Electron affinity
- manganese: no stable anion
- iron: 0.15 eV